[DFT (r2SCAN)] HfTi2 [P6/mmm]: net magnetic moment μ = 0.00 μB per atom
[r2SCAN+rVV10] hexagonal In2ZnS4 [P63mc]: calculated band gap = 0.54 eV [experiment: band gap = 2.4 eV (hexagonal, powder, UV-vis diffuse reflectance)]
[r2SCANh] rhombohedral BiBaO3 [R-3]: calculated band gap = 0.97 eV
[PET-OMat-S (machine-learned potential)] alpha-Sn [Fd-3m], pressurized to 2 GPa: average volume per atom = 35.0 Å3/atom [experiment: Sn (Fd-3m) at ambient pressure: volume = 34.19 Å³/atom (diffraction)]
[r2SCAN+U+rVV10] ThFeI5Br [P1]: ρ = 4.95 g/cm^3, energy relative to competing phases = 60 meV per atom
[DFT (r2SCAN)] Ti3Ca2O8 [Cmm2]: E_form = -3.36 eV/atom
[DFT (r2SCAN)] ZrCuCsTe3 [Cmcm]: average volume per atom = 33.0 Å3/atom
[DFT-PBEsol] LaThPbSb [Pmm2]: ρ = 8.79 g/cm^3, electronic density of states at the Fermi level N(EF) = 0.28 per eV per atom